rhombohedral GeTe, at 1.5 GPa by LDA → mean atomic volume 24.7 Å^3/atom [lab value: GeTe (Fm-3m) at ambient pressure: volume 27.16 Å³/atom (diffraction)]
PdPtSi (Pm) by PET-OMat-S (machine-learned potential) → ΔH_f -0.69 eV atom⁻¹